Computed values

crystal & symmetry & case & theory & remark & result & experimental value \\
\hline
Sr-Al-Sn compound Sr$_{4}$Al$_{5}$Sn & Amm2, #38 & - & GGA-PBEsol & - & volume per atom 29.5 Å^3/atom & - \\
Sr8Ga3 & P-1 & - & r²SCAN & - & nearest-neighbour Sr–Ga distance 3.24 Å & - \\
Cd$_{2}$UO$_{5}$ (cadmium uranium oxide) & C2/c, #15 & absolute temperature 300 K & r²SCAN & - & phononic part of the thermal conductivity 1.4 W/m-K; isotopically pure lattice thermal conductivity 1.4 W/m-K; lattice thermal conductivity at a grain size of 100 nm 1.3 W/m-K; lattice thermal diffusivity (D$_{lat}$) 0.61 mm²/s; constant-volume volumetric heat capacity ρc_v 2.36 MJ/(m³ K); heat-capacity-weighted relative anharmonic linewidth (% of phonon frequency) 5.4 & - \\
Pt-Ni compound PtNi$_{5}$ & P$\bar{6}$m2, #187 & - & MS-B86bl & doubtful: the cell isn't fully relaxed & volume per atom 11.6 Å^3/atom & - \\
La-Hf-Ir-Zn compound LaHfIr$_{2}$Zn & I$\bar{4}$m2, #119 & - & r²SCAN & - & lanthanum electric field gradient (V$_{zz}$) 10.0 ×10²¹ V/m²; asymmetry parameter η of the La EFG tensor 0.00; magnitude of the La quadrupole coupling constant 49.8 MHz; highest La NQR frequency 10.7 MHz; asymmetry parameter η of the Hf EFG tensor 0.00 & - \\
YPt2Ga & P63/mmc & - & r²SCAN & - & absorption cross section per particle volume (C$_{abs}$/V) for a small sphere immersed in water, 400 to 700 nm 22 μm²/μm³; absorption cross section per particle volume (C$_{abs}$/V) for a small sphere immersed in water, 700 to 1350 nm 5.2 μm²/μm³ & - \\
BaSc$_{2}$Se$_{4}$ (barium scandium selenide) & Cmcm, #63 & - & r²SCAN+rVV10 & - & hole effective mass along the c axis 0.61 mₑ; effective hole mass parallel to a 0.84 mₑ; m$_{h}$* (∥ b) 1.0 mₑ & - \\
Zr3Pt4Sb4 & I-42m & - & r²SCAN + SOC & The undoped crystal's own electrons and holes change the coefficient by 10 μV/K or more up to 10¹⁸ per cm³ at 900 K, and the second set's often at heavier doping and lower temperature too. Those values hang on the gap, and on giving electrons and holes the same relaxation time. HSE06 gives these bands a gap of 1.31 eV & undoped thermopower S at 600 K with relaxation time inversely proportional to the DOS -104 μV K⁻¹; undoped thermopower S at 900 K with relaxation time inversely proportional to the DOS -104 μV K⁻¹ & - \\
La-Co-Pt compound La$_{7}$CoPt$_{4}$ & Cm, #8 & - & r²SCAN & metallic, and in good metals electrons carry most of the heat & B/G 3.78; compressional wave velocity 2.92 km s⁻¹; shear-wave speed c$_{s}$ 1.29 km s⁻¹; mean sound velocity v$_{m}$ 1.46 km s⁻¹; T$_{Debye}$ 142 K; minimal lattice thermal conductivity (k$_{min}$) 0.33 W/m-K & - \\
Y$_{2}$ZnO$_{4}$ (yttrium zinc oxide) & C2/m, #12 & - & r²SCAN & - & F$_{vib}$ including zero-point energy at 50 K 58 meV per atom; F$_{vib}$ including zero-point energy at 100 K 56 meV per atom; F$_{vib}$ including zero-point energy at 200 K 46 meV per atom; F$_{vib}$ including zero-point energy at 298 K 27 meV per atom; F$_{vib}$ including zero-point energy at 600 K -68 meV per atom; F$_{vib}$ including zero-point energy at 1000 K -250 meV per atom & - \\
La$_{3}$YO (lanthanum yttrium oxide) & Pm$\bar{3}$m, #221 & under an applied pressure of 1 GPa & MACE-MPA-0 (machine-learned potential) & - & volume per atom 27.4 Å^3/atom & - \\
Gd-Co-In compound GdCoIn$_{5}$ & P4/mmm, #123 & - & r²SCAN & - & mean Bader effective charge Q$_{B}$ of Gd 1.30 e; mean Bader effective charge Q$_{B}$ of Co -0.48 e; mean Bader effective charge Q$_{B}$ of In -0.16 e & - \\
PtSiSb & Pbca, #61 & $\mathrm{C_{Sb}}$ defect & HSE & - & transition level ε(0/-) measured from the VBM 0.00 eV; transition level ε(0/-) measured down from the CBM 0.38 eV & - \\
Ba-Ag-Al compound Ba$_{2}$AgAl$_{7}$ & P$\bar{4}$m2, #115 & - & r²SCAN & - & DOS at the Fermi level 0.35 per eV per atom & - \\
Sr$_{2}$CuPtO$_{6}$ (strontium copper platinum oxide) & P2$_{1}$/c, #14 & - & r²SCAN+U & - & ΔE$_{f}$ -1.69 eV/atom & - \\
HfTiSbP & P$\bar{3}$m1, #164 & - & r²SCAN & - & wavelength of the reflectance dip 520 nm; dip reflectance 43 % & - \\
Y$_{10}$Sn$_{3}$Te$_{3}$ (yttrium tin telluride) & P$\bar{6}$2m, #189 & - & r²SCAN, for the best-conducting or the mean polarisation & above a zero of ε1 at 0.88 eV that is too damped to count & lowest plasmon energy (best-conducting or mean polarization) 14.62 eV & - \\
Ga$_{2}$Al$_{2}$NSb$_{3}$ & C2, #5 & - & GGA-PBEsol & - & volume per atom 22.9 Å^3/atom & - \\
BaCuAl2 & R-3m & - & MS2 & - & computed band gap E$_{g}$ 0.00 eV & - \\
Fm-3m Al(100) on Pnnm PtO2(110) & - & - & r²SCAN+rVV10 & - & shortest interfacial contact distance 1.73 Å; interface dipole potential step ΔV -2.95 eV & - \\
inverse Heusler Fe$_{2}$CoSi & - & - & rVV10 & - & magnetic moment 1.24 Bohr magnetons per atom & saturation moment per atom = 1.3 μB (polycrystal, 1.8 K, SQUID magnetometry) \\
monoclinic Ni$_{3}$Sn$_{4}$(100) on orthorhombic SnWO$_{4}$(100) & - & - & r²SCAN+rVV10 & - & shortest interfacial contact distance 1.92 Å; interface dipole potential step ΔV -0.563 eV & - \\
Mo$_{4}$GaTe$_{4}$Se$_{4}$ & F$\bar{4}$3m, #216 & under biaxial strain of +1.5% in the (001) plane & TM & doubtful: the smearing may have much effect on the result & spin polarisation in the vicinity of the Fermi level -11.98 %; largest on-site spin moment 0.207 μB & - \\
Cu$_{2}$HgIn$_{2}$S$_{5}$ (copper mercury indium sulfide) & Cm, #8 & - & GW (G0W0 from HSE06) & - & QP renormalization factor Z$_{VBM}$ 0.73; renormalisation factor Z at the conduction-band minimum 0.79 & - \\
KAlSiO$_{4}$ & I$\bar{4}$, #82 & under biaxial strain of +3.6% in the (110) plane & HISS & - & computed band gap E$_{g}$ 7.03 eV & - \\
AuSO4 & Pbca & - & r²SCAN+rVV10 & - & compression modulus 25 GPa & - \\
Ho-Pt-Al compound HoPtAl & Pnma, #62 & (0 0 1) facet, top layer Ho, then Pt & r²SCAN & - & surface energy per unit area 1.62 J m-2 & - \\
AgMo$_{3}$O$_{6}$(PO$_{4}$)$_{2}$ & P2$_{1}$/m, #11 & - & r²SCAN+U & - & Curie-Weiss temperature θ$_{CW}$ -1.9 K & - \\
Mg$_{2}$ZrO$_{4}$ (magnesium zirconium oxide) & C2/m, #12 & - & HSE06+BSE & - & lowest direct exciton binding energy 0.878 eV; index of refraction n at a wavelength of 589 nm accounting for electron-hole attraction 1.945 & - \\
melt-quenched amorphous Ga-doped ZnO (21 cation % Ga) & - & - & r²SCAN+rVV10 & a learned potential made the glass & amorphous limit of thermal conductivity (Cahill–Pohl) at 300 K 0.91 W/m-K; high-temperature amorphous limit of thermal conductivity (Cahill–Pohl) 1.0 W/m-K; longitudinal sound velocity v$_{l}$ 4.97 km s⁻¹; shear sound velocity 2.42 km s⁻¹ & - \\
Li4PaU3S8 & R-3m & - & r²SCAN & - & Pa spin moment magnitude (with SOC) 1.03 μB; U spin moment magnitude (with SOC) 2.31 μB & - \\
hexagonal ZrB$_{2}$(0001) on 6H SiC(0001)B & - & - & r²SCAN+rVV10 & this method failed a lab check: work of separation & W$_{sep}$ 6.15 J m-2 & - \\